| Crystal | Space group | Functional | E_g (r2SCAN+SOC) [eV] | lab value |
|---|---|---|---|---|
| CsCuPSe3 | P21/c | r2SCAN + SOC | 1.57 | band gap = 2.44 eV (powder, 295 K, diffuse reflectance) |
| SrCl2·6H2O | P321 | r2SCAN + SOC | 5.61 | - |
| BiCaSe2F | No. 129 | r2SCAN + SOC | 0.33 | - |
| scheelite-type NH4ReO4 | - | r2SCAN + SOC | 4.60 | - |
| In3LaS6 | No. 11 | r2SCAN + SOC | 1.50 | - |
| La2SrSe4 | No. 122 | r2SCAN + SOC | 2.13 | - |
| CaPb4S5 | Immm | r2SCAN + SOC | 0.60 | - |
| BeFr2Te2 | No. 72 | r2SCAN + SOC | 2.38 | - |